DFT results

DFT (PBE) predicts that 1T-LiS2Ti (P-3m1) (+1.6% equibiaxial strain in (11-20), other strain components zero) has a mean density of states in a window of roughly ±0.2 eV centred on EF of 0.558 states/eV per atom, a mean Fermi speed of 3.412 10⁵ m/s, an intraband plasma frequency ωp (isotropic average) of 3.568 eV, a directionally averaged resistivity–mean free path product of 15.27 10⁻¹⁶ Ω m², an E_strain of 4.235 meV per atom and an avg. in-plane stress (+ = tension) of 2.342 GPa.
r2SCAN+rVV10 predicts that Ba5I3SbSn (Cm) has a net magnetization of 0.00 μ_B/atom.
PET-OMat-S+D3(BJ) (machine-learned potential) gives a sheet of MnReS4 (P-1) (1 layer) a cleaving energy of 0.46 J m-2.
DFT-LDA predicts that wolframite-type O4ScTa has an atomic volume of 11.3 Å3/atom.
HSEsol predicts that B2BaSiTe6 (P1) has a calculated Eg^dir of 2.05 eV and a D_calc of 5.64 g/cm3.
r2SCAN+D4 gives Li3BiSe2Br2 (P3m1) an atomic volume of 25.5 Å3/atom.
PBEsol predicts that WS2: monolayer WS2 with 3 S removed, structure 6111a3 has a net change in energy since the start of -0.44 eV.
PET-OMat-S (machine-learned potential) predicts that C2CrTi (R-3m) has a lowest optical phonon frequency at Γ (imaginary shown as negative) of 139.5 cm^-1.
DFT (PBE) predicts that OZn (F-43m) (ε_biax = +2.4% in the (001) plane) has a lowest optical phonon frequency at Γ (imaginary shown as negative) of 337.9 cm^-1.
Measurements on K3FeO2 (P41212) find a volume of 21.39 Å³/atom (diffraction). r2SCAN meta-GGA gives K3FeO2 (P41212) an atomic volume of 22.2 Å3/atom.
r2SCAN+rVV10 predicts that Br11Ge4Li3 (P-1) has a net magnetization of 0.00 μ_B/atom.
When CuZn (Pm-3m) is measured, the C44 is 82.4 GPa (298 K, adiabatic) and the Poisson's ratio is 0.356 (298 K, adiabatic, Hill average of single-crystal elastic constants, ultrasonic). DFT-LDA predicts that β′-CuZn has a stiffness matrix element C44 of 104.4 GPa, an intraband plasma frequency ωp (isotropic average) of 9.941 eV, a directionally averaged resistivity–mean free path product of 6.893 10⁻¹⁶ Ω m² and a Hill-averaged Poisson ratio of 0.382.
DFT (PBE) predicts that Fe5Ir3 (Im-3m) has a D_calc of 13.56 g/cm3, an energy above the convex hull of competing phases of 73 meV per atom, a cohesive energy of 5.82 eV atom⁻¹ and an electronic density of states at the Fermi level N(EF) of 0.63 per eV per atom.
Measurements on Ag2AlSc (Fm-3m) find a volume of 17.68 Å³/atom (diffraction). LAK gives Ag2AlSc (Fm-3m) an atomic volume of 18.7 Å3/atom.
DFT (PBEsol) predicts that CuPt2 (P-3m1) has a mean density of states in a window of roughly ±0.2 eV centred on EF of 0.986 states/eV per atom, a mean Fermi speed of 4.601 10⁵ m/s, an intraband plasma frequency ωp (isotropic average) of 7.519 eV, a basal-plane Drude plasma energy ħω_p of 8.036 eV, a free-carrier plasma energy in the c direction of 6.359 eV and a directionally averaged resistivity–mean free path product of 5.500 10⁻¹⁶ Ω m².
r2SCAN meta-GGA gives Mn2P2Sr (I4/mmm) a maximum local magnetic moment of 3.63 μB, a magnetization of 0.00 T and a FM stabilisation energy against the most favourable competing order of -465 meV per magnetic atom.
When unstrained AuTe2Cl (Cmcm) is measured, the volume is 26.16 Å³/atom (diffraction). DFT (PBE) gives AuTe2Cl (Cmcm) (+0.5% uniaxial strain along [100]) an atomic volume of 28.4 Å3/atom.
When Li8GeO6 (P63cm) is measured, the volume is 9.37 Å³/atom (diffraction). HSE06 hybrid DFT predicts that Li8GeO6 (Cm) has an atomic volume of 9.4 Å3/atom.
vdW-DF-cx predicts that Hf3N4Ti (Pm-3m) has an atomic volume of 11.0 Å3/atom.
r2SCAN meta-GGA gives Cu2HgS2 (C2/m) a net magnetization of 0.00 μ_B/atom.
a learned potential, at 300 K with vibrations, on a structure that the potential relaxed and DFT didn't gives filled skutterudite BaOs4Sb12 a MLIP atomic volume at 300 K with phonon contributions of 24.13 Å3/atom.
DFT (PBE) predicts that CaNi2 (Fd-3m) (on the lattice of CaPd2) has a net magnetization of 0.11 μ_B/atom.
DFT (PBEsol) predicts that LaS4Y3 (Pm-3m) has a mean density of states in a window of roughly ±0.4 eV centred on EF of 0.458 states/eV per atom, an isotropic shear modulus μ (Hill approximation) of 44.76 GPa, a VRH Young's modulus of 116.8 GPa, a maximum zone-centre vibrational frequency of the computational cell of 328.3 cm^-1, an E_mix (ref. LaS and YS, both Fm-3m) of 38.47 meV per atom and a Hill-averaged Poisson ratio of 0.304.
r2SCAN+rVV10 predicts that As2Se4Sn (R-3m) has a heat of formation of -0.17 eV atom⁻¹.